Calculated properties

With r2SCAN+rVV10, we obtain for ordered Mg0.5Hg0.5Se [P3m1, no. 156] a ∂Eg/∂p of 44.2 meV/GPa, a theoretical derivative of the band gap with respect to ln V of -2.27 eV, a theoretical rate of change of the minimum vertical gap with the natural logarithm of volume of -2.27 eV and a bulk modulus B of 51.4 GPa.

With r2SCAN meta-GGA, we obtain for CuCdF4 [I4/mcm, no. 140] a ∂Eg/∂p of 0.8 meV/GPa, a theoretical derivative of the band gap with respect to ln V of -0.09 eV, a theoretical rate of change of the minimum vertical gap with the natural logarithm of volume of -0.13 eV, a logarithmic volume derivative of the magnetic moment of 0.05 and a bulk modulus B of 103 GPa.

With r2SCAN meta-GGA, we obtain for SrCaYRuO6 [Pc, no. 7] a ∂Eg/∂p of -2.9 meV/GPa, a theoretical derivative of the band gap with respect to ln V of 0.44 eV, a theoretical rate of change of the minimum vertical gap with the natural logarithm of volume of 0.35 eV, a logarithmic volume derivative of the magnetic moment of 0.10 and a bulk modulus B of 151 GPa.

Calculations on alpha-cristobalite SiO2 [P41212] with r2SCAN meta-GGA yield a ∂Eg/∂p of 136 meV/GPa, a theoretical derivative of the band gap with respect to ln V of -2.05 eV, a theoretical rate of change of the minimum vertical gap with the natural logarithm of volume of -2.05 eV and a bulk modulus B of 15.1 GPa. In experiments on it, the bulk modulus is 11.5 GPa (α-cristobalite (cristobalite I)).

Calculations on InVO2(SeO3)2 [Pm, no. 6] with r2SCAN meta-GGA yield a ∂Eg/∂p of 1.1 meV/GPa, a theoretical derivative of the band gap with respect to ln V of -0.04 eV, a theoretical rate of change of the minimum vertical gap with the natural logarithm of volume of -0.09 eV and a bulk modulus B of 37.2 GPa.

Calculations on Er2CdS4 [Fd-3m, no. 227] with r2SCAN meta-GGA (remark: 4f levels left out) yield a ∂Eg/∂p of -12.8 meV/GPa, a theoretical derivative of the band gap with respect to ln V of 0.91 eV, a theoretical rate of change of the minimum vertical gap with the natural logarithm of volume of 0.91 eV and a bulk modulus B of 70.8 GPa.

With r2SCAN meta-GGA, we obtain for BaCuO2 (barium cuprate) [Cmcm, no. 63] a ∂Eg/∂p of 1.5 meV/GPa, a theoretical derivative of the band gap with respect to ln V of -0.13 eV, a theoretical rate of change of the minimum vertical gap with the natural logarithm of volume of -0.20 eV, a logarithmic volume derivative of the magnetic moment of -0.10 and a bulk modulus B of 83.5 GPa. Experiment gives BaCuO2 (Im-3m) a bulk modulus of 114 GPa.

With r2SCAN meta-GGA, we obtain for Ba2Pb [Pnma] a ∂Eg/∂p of -8.7 meV/GPa, a theoretical derivative of the band gap with respect to ln V of 0.17 eV, a theoretical rate of change of the minimum vertical gap with the natural logarithm of volume of 0.17 eV and a bulk modulus B of 19.7 GPa.

With r2SCAN+U, we obtain for Cs2KMnF6 [I4/mmm, no. 139] a ∂Eg/∂p of -18.4 meV/GPa, a theoretical derivative of the band gap with respect to ln V of 0.72 eV, a theoretical rate of change of the minimum vertical gap with the natural logarithm of volume of 0.57 eV, a logarithmic volume derivative of the magnetic moment of 0.04 and a bulk modulus B of 39.1 GPa.

With r2SCAN+rVV10, we obtain for alpha-mercuric iodide [P42/nmc, no. 137] a ∂Eg/∂p of -71.9 meV/GPa, a theoretical derivative of the band gap with respect to ln V of 1.07 eV, a theoretical rate of change of the minimum vertical gap with the natural logarithm of volume of 1.07 eV and a bulk modulus B of 14.9 GPa. Experimentally, HgI2 (P42/nmc) has a bulk modulus of 15.08 GPa (tetragonal, 293 K, adiabatic, Hill average of single-crystal elastic constants, ultrasonic pulse).

Calculations on Ag2MnTeO6 [R3] with r2SCAN+U yield a ∂Eg/∂p of -3.7 meV/GPa, a theoretical derivative of the band gap with respect to ln V of 0.42 eV, a theoretical rate of change of the minimum vertical gap with the natural logarithm of volume of 0.60 eV, a logarithmic volume derivative of the magnetic moment of 0.29 and a bulk modulus B of 112 GPa.

Calculations on Na2Nb4O7(SeO3)4 [P-1, no. 2] with r2SCAN meta-GGA yield a ∂Eg/∂p of -4.3 meV/GPa, a theoretical derivative of the band gap with respect to ln V of 0.24 eV, a theoretical rate of change of the minimum vertical gap with the natural logarithm of volume of 0.00 eV and a bulk modulus B of 55.5 GPa.

With r2SCAN+rVV10, we obtain for vacancy-ordered double perovskite cesium zirconium chloride a ∂Eg/∂p of -48.7 meV/GPa, a theoretical derivative of the band gap with respect to ln V of 0.76 eV, a theoretical rate of change of the minimum vertical gap with the natural logarithm of volume of 0.71 eV and a bulk modulus B of 15.6 GPa.

With r2SCAN meta-GGA, we obtain for rock-salt neodymium nitride (remark: 4f levels left out) a ∂Eg/∂p of -13.1 meV/GPa, a theoretical derivative of the band gap with respect to ln V of 1.94 eV, a theoretical rate of change of the minimum vertical gap with the natural logarithm of volume of 3.14 eV and a bulk modulus B of 148 GPa. Measurements on it find a bulk modulus of 146 GPa (high-pressure powder X-ray diffraction).

With r2SCAN+rVV10, we obtain for Bi2OSe2 [Cmc21, no. 36] a ∂Eg/∂p of -4.3 meV/GPa, a theoretical derivative of the band gap with respect to ln V of 0.20 eV, a theoretical rate of change of the minimum vertical gap with the natural logarithm of volume of 1.77 eV and a bulk modulus B of 45.4 GPa.

Calculations on Li3BP2O8 [P-1, no. 2] with r2SCAN meta-GGA yield a ∂Eg/∂p of 83.6 meV/GPa, a theoretical derivative of the band gap with respect to ln V of -5.46 eV, a theoretical rate of change of the minimum vertical gap with the natural logarithm of volume of -5.46 eV and a bulk modulus B of 65.3 GPa.